Calculated properties

Ti₆Co₅Ir (Immm) by r2SCAN+SOC => magnetic hardness parameter 1.24, theoretical maximum energy product 28 kJ/m³, spin-only magnetisation 0.38 T
SrCaNI (R3m), Bi substituting for Ca, 1 in 7 by r2SCAN+D3(BJ) => total magnetization of the cell 1 μ_B, maximum atom-resolved spin moment 0.111 μ_B
Ba₆SrZr(BO₃)₆ (R-3), point defect K_Ba by HSE (remark: further charges may be stable) => charge-state transition level (0/-) referenced to the VBM 0.72 eV, charge-state transition level (0/-) under the CBM 5.16 eV
NaCaAg₄ (F-43m) by r²SCAN => mass per unit volume 6.44 g/cc, ΔE vs. competing phases 2 meV/atom, cohesion energy 2.62 eV atom⁻¹, density of states at the Fermi energy 0.40 per eV per atom
monolayer BiOBr on Sb(01-12) by r2SCAN+rVV10 => work of adhesion W_adh for rigid separation 0.268 J/m², work function Φ of the contact 4.302 eV, VL shift on addition of the two-dimensional layer 0.221 eV
Dy₂SnS₅ (Pbam) by r²SCAN (remark: without LO-TO splitting) => maximum zone-center phonon frequency (no LO-TO splitting) 349 cm-1
itsiite (Ba₂CaSi₄B₂O₁₄), electrons by HSE06+SOC => S (300 K, doping 1e+18 cm⁻³) -413 uV/K, S (300 K, doping 1e+19 cm⁻³) -222 uV/K, S (300 K, doping 1e+20 cm⁻³) -73 uV/K
RhSe₂ (Pnma) by r²SCAN => average Rh Bader charge 0.30 e, average Se Bader charge -0.15 e
HfZrSi (Fmmm) by r²SCAN => mass per unit volume 8.70 g/cc, ΔE vs. competing phases 3 meV/atom, cohesion energy 6.38 eV atom⁻¹, density of states at the Fermi energy 0.43 per eV per atom
Sn₄C₂TeSe (P-6m2) by MS1 => electronic density of states near the Fermi level (within about 0.2 eV) 0.394 states/eV per atom
ZnC₄N₂S₄O₈F₁₂ (P2₁/c) by r2SCAN+rVV10 => specific isochoric heat capacity c_v at T = 298 K 0.768 J g⁻¹ K⁻¹
AuAlSe₂ (P4₂/m), T = 300 K by r2SCAN+rVV10 => v_median of heat carriers along the axis of smallest κ 0.79 km/s, median relaxation time τ of the heat carriers in the most thermally resistive direction 16 ps
Ta₃AlC₂ (P6₃/mmc), uniaxial strain ∥ [0001]: +1% by r2SCAN+SOC => volume 13 Å3/atom [expt.: unstrained Ta3AlC2 (P63/mmc): volume = 13.18 Å³/atom (293 K, diffraction)]
Na₂U₃S₈ (C2/m) by r2SCAN+rVV10 => volume 27 Å3/atom
SrCa₄Co₂N₄ (P4/ncc) by r²SCAN => n(Co 3d) per atom summed over filled states 7.6, barycentre of the filled part of the Co 3d band referenced to the valence band edge E_v -1.75 eV, n(N 2p) per atom summed over filled states 4.7, barycentre of the filled part of the N 2p band referenced to the valence band edge E_v -2.37 eV
MgF2 (Pbcn), S on F's site by r2SCAN with HSE06 band edges (remark: further charges may be stable) => zero-phonon line (ZPL) for hole capture at q = -1 5.74 eV, relaxation energy E_rel (hole capture, initial charge -1) 1.96 eV, ⟨ħω⟩ (h⁺ capture, initial q = -1) 49 meV, Huang–Rhys factor (lower bound) for hole capture in the -1 charge state 40.2, ΔE_b (classical, nonradiative hole capture, q = -1) 1.83 eV, luminescence band maximum for radiative capture of a hole by the defect with charge -1 3.79 eV
CsNiRuBr6 (P312) by r2SCAN+U+rVV10 => ΔE to next VB (same spin) 0.01 eV
behierite (TaBO₄), T = 300 K by r²SCAN => κ_lat (a axis) 43 W/(m K), lattice thermal conductivity along the b axis 43 W/(m K), lattice thermal conductivity κ_l in the c direction 52 W/(m K)
Ge₄TeSe₃ (Pmn2₁), holes by HSE06+SOC => S (900 K, doping 1e+18 cm⁻³) 404 uV/K, S (900 K, doping 1e+19 cm⁻³) 470 uV/K, S (900 K, doping 1e+20 cm⁻³) 284 uV/K, S (900 K, doping 1e+21 cm⁻³) 119 uV/K
Zr₃Ti₃Ge₂P (P-62m) by GGA-PBEsol => lowest zone-center optical phonon frequency (negative if imaginary) 144.5 cm-1
AgCu₂TaS₄ (P-42m), holes by HSE06+SOC => S (900 K, doping 1e+18 cm⁻³) 724 uV/K, S (900 K, doping 1e+19 cm⁻³) 526 uV/K, S (900 K, doping 1e+20 cm⁻³) 330 uV/K, S (900 K, doping 1e+21 cm⁻³) 148 uV/K
MgAgAl (Pnma) by r²SCAN => Ag 4d projected DOS at the Fermi level (states/eV per Ag atom) 0.050, Al 3p projected DOS at the Fermi level (states/eV per Al atom) 0.47
AgZn₂AlSe₄ (I-4) by r²SCAN => mass per unit volume 5.10 g/cc, ΔE vs. competing phases 21 meV/atom, cohesion energy 3.21 eV atom⁻¹
ZrNiRhZn (I-4m2) by r²SCAN => unscreened Drude plasma energy 4.61 eV, lowest principal unscreened plasma frequency 2.72 eV, first (lowest) plasmon energy 14.54 eV, solar absorptance of an opaque sample 42 %, luminous transmittance of a 10 nm thick film 24 %, width of the hyperbolic region 0.00 eV